Q: What does DFT-r2SCAN give for ZrTaNb3 (Cmcm)?
A: The V/N is 18.9 Å3/atom.

Task: estimate the DFT-r2SCAN result for AgCuFr<sub>2</sub>O<sub>4</sub> (Amm2, #38) (uniaxial strain ∥ [100]: +1%).
Answer: V/N 24.5 Å3/atom

Q: What does r2SCAN+rVV10 give for a GaSe(0001) (P6<sub>3</sub>/mmc)/CdF<sub>2</sub>(111) stack?
A: The interfacial work of separation is 0.478 J m-2, the shortest interatomic distance across the interface is 3.08 Å and the interface dipole potential is -0.851 eV.

Q: What does r2SCAN shifted to the HSE06 gap give for KLi<sub>3</sub>Np<sub>2</sub>S<sub>6</sub> (C2/m, #12)?
A: The theoretical absorption threshold measured from the band-gap energy is 0.13 eV, the absorption threshold for vertical transitions at α = 10 μm⁻¹ is 3.15 eV, the direct absorption coefficient at 589 nm is 0.00 per μm and the ideal solar conversion efficiency of a 0.5 micron thick PV cell without phonon-assisted absorption is 16.6 %.

Task: estimate the DFT-r2SCAN result for NbNiSi (Imma, #74).
Answer: E<sub>form</sub> -0.69 eV atom⁻¹

Q: What does DFT-r2SCAN give for NiPt<sub>2</sub>Zn<sub>3</sub> (P4/mmm, #123)?
A: The nickel 3d occupation number per atom is 9.1, the centroid of the occupied Ni 3d PDOS (E<sub>F</sub> = 0) is -1.70 eV, the platinum 5d occupation number per atom is 9.3, the centroid of the occupied Pt 5d PDOS (E<sub>F</sub> = 0) is -3.49 eV, the zinc 3d occupation number per atom is 10 and the centroid of the occupied Zn 3d PDOS (E<sub>F</sub> = 0) is -7.44 eV.

Task: estimate the DFT-HSE06 result for a (100)-oriented MnNa<sub>5</sub>O<sub>4</sub> surface (Pmn2<sub>1</sub>, #31) (outermost layer Na, subsurface Na and O, from the bulk band edges).
Answer: E<sub>vac</sub> − E<sub>VBM</sub> 3.97 eV

Task: estimate the DFT-r2SCAN result for LuNiSi3 (Cmmm).
Answer: longitudinal wave velocity v<sub>l</sub> 6.18 km s⁻¹

Q: What does DFT-HSE06 give for Zr2NiAu (P4mm) (remark: doubtful: it includes the strain energy of another functional's geometry)?
A: The E<sub>form</sub> is -0.40 eV atom⁻¹.

Q: What does r2SCAN+rVV10 give for AsCl<sub>3</sub>F<sub>6</sub>S (P2<sub>1</sub>2<sub>1</sub>2<sub>1</sub>, #19)?
A: The chlorine 3p occupation number per atom is 4.9, the centroid of the occupied Cl 3p PDOS (E<sub>VBM</sub> = 0) is -1.79 eV, the fluorine 2p occupation number per atom is 5.6 and the centroid of the occupied F 2p PDOS (E<sub>VBM</sub> = 0) is -2.30 eV.

Q: What does r2SCAN+rVV10 give for O<sub>5</sub>PV (P4/n, #85)?
A: The shortest P–O distance is 1.54 Å and the shortest V–O distance is 1.57 Å.

Task: estimate the DFT-r2SCAN result for substitutional Cd on the Hg site (CdHg) in Ag<sub>2</sub>GeHgTe<sub>4</sub> (I-4, #82) (substituted fraction x = 1/4).
Answer: unit cell dimension a 6.432 Å, lattice constant c 12.51 Å, average nearest-neighbor distance at the 4-coordinate dopant site 2.830 Å and relative change in mean atomic volume -0.023 %

Q: What does DFT-r2SCAN give for CsF<sub>6</sub>NaTh (P-3, #147)?
A: The in-plane (ab) hole effective mass is 16 m_0 and the m<sub>h</sub>* along c is 47 m_0.

Task: estimate the DFT-r2SCAN result for RbC8 (Fddd).
Answer: luminous transmittance of a 10 nm thick film 95 %, energy width ΔE of the hyperbolic window 0.91 eV and average interband ε₂ between 800 and 2500 nm 4.9

Q: What does DFT-r2SCAN give for GeMoV<sub>2</sub> (Ama2, #40)?
A: The density of electronic states g(E) within roughly 0.2 eV on either side of the Fermi level is 0.557 states/eV per atom.

Task: estimate the r2SCAN with HSE06 band edges result for substitutional N on the O site (NO) in CaFe2O4-type In<sub>2</sub>O<sub>4</sub>Sr (Wyckoff 4c, x = 0.29, y = 0.25, z = 0.83).
Answer: ZPL (h⁺ capture at q = -1) 1.93 eV, E<sub>rel</sub> (h⁺ capture at q = -1) 0.70 eV, mean phonon energy of the q → q + 1 hole-capture transition with q = -1 42 meV and peak emission energy E<sub>em</sub> for hole capture at charge -1 (if radiative) 1.23 eV

Task: estimate the DFT-HSE06 result for monoclinic FeGeU (P2<sub>1</sub>/m, #11).
Answer: theoretical VBM–CBM gap 0.00 eV
In the lab, it shows a band gap of 0 eV (a metal, no gap).

Q: What does DFT-r2SCAN give for C<sub>2</sub>Sr (C2/m, #12)?
A: The m<sub>e</sub>* (DOS) is 1.0 m_0, the effective density of states for electrons at room temperature is 2.5e+19 cm^-3, the spacing of the two lowest CBs is 2.27 eV, the effective mass of holes is 6.4 m_0, the hole density-of-states effective mass is 12 m_0 and the hole effective density of states (Nv) at room temperature is 1e+21 cm^-3.

Task: estimate the r2SCAN+rVV10 result for (SOF3)(BF4) (R3m).
Answer: elastic shear modulus 7 GPa and Young's modulus of elasticity 18 GPa

Task: estimate the DFT-HSE06 result for CdUO4 (Cmmm).
Answer: electronic contribution to the dielectric constant 4.37, refractive index 2.09, Δn 0.379, sub-gap reflectivity R 0.124 and optical polarizability 10.8 Å³ per formula unit

Task: estimate the DFT-r2SCAN result for WFeB2 (Amm2).
Answer: ε<sub>2</sub>^inter(0.5 eV) 25, ε<sub>2</sub>^inter(0.75 eV) 26, ε<sub>2</sub>^inter(1 eV) 38, ε<sub>2</sub>^inter(1.25 eV) 38, ε<sub>2</sub>^inter(1.5 eV) 31 and ε<sub>2</sub>^inter(2 eV) 24

Task: estimate the rigid-ion Morse (force field) result for Mg<sub>2</sub>O<sub>10</sub>TiZr<sub>3</sub> (Cm, #8).
Answer: speed of sound (shear waves, polycrystal) 4.153 km s⁻¹ and Debye temperature from elastic constants 583.5 K

Q: What does r2SCAN+rVV10 give for wurtzstannite Cu<sub>2</sub>Se<sub>4</sub>SiZn?
A: The theoretical Kane energy E<sub>P</sub> of the lowest direct interband transition is 1.31 eV.

Q: What does DFT-HSE06 give for AlS<sub>6</sub>ScY<sub>2</sub> (R3, #146)?
A: The theoretical E<sub>g</sub> (direct) is 3.18 eV and the theoretical band-gap energy (incl. SOC) is 2.86 eV.

Q: What does DFT-r2SCAN give for PTiV (Pnma, #62)?
A: The V/N is 13.4 Å3/atom.

Q: What does r2SCAN+rVV10 give for Ag3Hg2In3Te8 (P-4)?
A: The net magnetization is 0.00 Bohr magnetons per atom.

Q: What does r2SCAN+rVV10 give for La<sub>2</sub>NiSb (Pnma, #62)?
A: The electric field gradient V<sub>zz</sub> at Ni is 10.6 ×10²¹ V/m², the nickel electric field gradient (EFG) asymmetry parameter is 0.74, the absolute value of eQV_zz/h at the nickel nucleus is 41.6 MHz, the frequency of the uppermost Ni NQR line is 22.6 MHz, the electric field gradient V<sub>zz</sub> at Sb is -4.56 ×10²¹ V/m² and the antimony electric field gradient (EFG) asymmetry parameter is 0.74.

Q: What does DFT-r2SCAN give for CoPd<sub>8</sub> (I4/mmm, #139)?
A: The ε<sub>1</sub> at 633 nm is -17 and the ε<sub>2</sub> at 633 nm is 22.

Q: What does r2SCAN+rVV10 give for a Co<sub>2</sub>MnSi(110)/CdF<sub>2</sub>(110) stack, coincidence cell 2 (remark: this method failed a lab check: work of separation)?
A: The interfacial work of separation is 1.36 J m-2.

Q: What does DFT-r2SCAN give for Mg<sub>8</sub>Ni<sub>2</sub>Pd (C2/m, #12) (remark: metallic, and in good metals electrons carry most of the heat)?
A: The Pugh's ductility index (B/G) is 3.31, the longitudinal wave speed c<sub>L</sub> is 4.60 km s⁻¹, the speed of sound (transverse waves) is 2.13 km s⁻¹, the average sound velocity is 2.40 km s⁻¹, the θ<sub>D</sub> is 276 K and the amorphous limit of the lattice thermal conductivity is 0.73 W m-1 K-1.

Q: What does r2SCAN+rVV10 give for CsHf<sub>3</sub>N<sub>5</sub>Zr (P6<sub>3</sub>mc, #186)?
A: The elastic shear modulus is 103 GPa and the Young's modulus of elasticity is 258 GPa.

Task: estimate the DFT-r2SCAN result for stannite CuGaSe<sub>4</sub>Zn<sub>2</sub>.
Answer: κ<sub>L</sub> along a at room temperature (BTE, r2SCAN) 9.21 W m-1 K-1, lattice thermal conductivity along the b axis at room temperature (BTE, r2SCAN) 9.21 W m-1 K-1, lattice thermal conductivity along the c axis at room temperature (BTE, r2SCAN) 10.00 W m-1 K-1, phonon mean free path at which the normalized cumulative κ<sub>L</sub> reaches 0.5 (BTE with r2SCAN, T = 300 K) 147.3 nm, Tr(κ<sub>L</sub>)/3 of the isotopically pure material at room temperature (BTE, r2SCAN functional) 9.64 W m-1 K-1 and r2SCAN BTE 4ph share of heat-carrying phonon scattering at room temperature 13.4 %